Simulation summary

crystal & symmetry & system & functional & remark & result & experiment \\
\hline
TaMgLaBaO$_6$ & F-43m, No. 216 & - & DFT (r2SCAN) & has imaginary modes & high-frequency relative permittivity 4.50; refr. index 2.12; n$_{max}$ − n$_{min}$ 0.000; normal-incidence reflectivity from ε$_∞$ 0.129; electronic polarisability 16.8 Å³ per formula unit; highest longitudinal-optic (LO) polar mode frequency 715 cm-1 & - \\
ZnCdMg$_2$O$_4$ & P-42m, No. 111 & - & DFT (PBEsol) & - & lowest optical-branch frequency at the BZ center (negative for an imaginary mode) 106.3 cm-1; mean clamped-ion dielectric constant 4.178; directionally averaged long-wavelength refractive index 2.044 & - \\
BiCdLi(110) surface & F-43m, No. 216 & - & r2SCAN+D4 & - & surface IP 3.9 eV & - \\
Ta$_2$ZrSiC$_4$ & R3m, No. 160 & - & r2SCAN-L & - & density of states within about 0.2 eV of the Fermi energy 0.202 states/eV per atom & - \\
NbGaSrO$_5$ & C2/c, No. 15 & - & hybrid DFT (HSE06) & - & calculated minimum direct band gap 4.62 eV; calculated band gap including spin-orbit coupling 4.56 eV & - \\
CrCl3 & C2/m & - & r2SCAN+U+rVV10 & - & first-neighbor distance r(Cr–Cl) 2.35 Å & - \\
Pd$_3$CrTi$_4$(110) surface & P4/mmm, No. 123 & 8.3 Å film & DFT (PBEsol) & - & workfunction 4.3 eV & - \\
calcium zinc oxysulfide & P6$_3$mc, No. 186 & +0.75% uniaxial strain along [11-20] & hybrid DFT (HSE06) & - & calculated minimum vertical band gap 4.035 eV & unstrained CaZnOS (P63mc): band gap 4.27 eV (powder, diffuse reflectance) \\
Sr2Mg3H10 & C2/m & - & hybrid DFT (HSE06) & - & high-frequency relative permittivity 3.95; refr. index 1.99; n$_{max}$ − n$_{min}$ 0.022; normal-incidence reflectivity from ε$_∞$ 0.109; electronic polarisability 20.3 Å³ per formula unit & - \\
Ag$_3$CuLa$_2$ & Pmm2, No. 25 & - & DFT (r2SCAN) & - & volume per atom 24 Å³ per atom & - \\
WPt$_2$O$_4$ & C2/c, No. 15 & - & DFT (r2SCAN) & - & elastic shear modulus 67 GPa; Young's modulus 173 GPa & - \\
In$_3$Ag$_2$LiO$_6$ & C2/m, No. 12 & - & MACE-MPA-0 (machine-learned potential) & - & K$_0$ 96 GPa & - \\
Zn$_2$Cu$_2$CaBa & P-3m1, No. 164 & - & hybrid DFT (HSE06) & - & density of states within about 0.2 eV of the Fermi energy 0.533 states/eV per atom & - \\
PtPdIr$_2$Ca$_4$N$_4$ & Fmmm, No. 69 & - & PET-OMat-S (machine-learned potential) & - & formation enthalpy -0.7 eV per atom & - \\
InP$_4$N$_7$ & Pmn2$_1$, No. 31 & - & DFT (r2SCAN) & - & powder SHG coefficient 4.88 pm/V; d$_{max}$ for E(2ω) ∥ E(ω) 7.68 pm/V; Miller's delta 0.082 pm/V & - \\
film of AgAlSe$_2$(103) on La$_2$SiO$_5$(010) & - & - & r2SCAN+rVV10 with HSE06 band edges & - & valence band offset of AgAlSe$_2$ with respect to La$_2$SiO$_5$ 1.70 eV; conduction band offset of AgAlSe$_2$ with respect to La$_2$SiO$_5$ -2.23 eV & - \\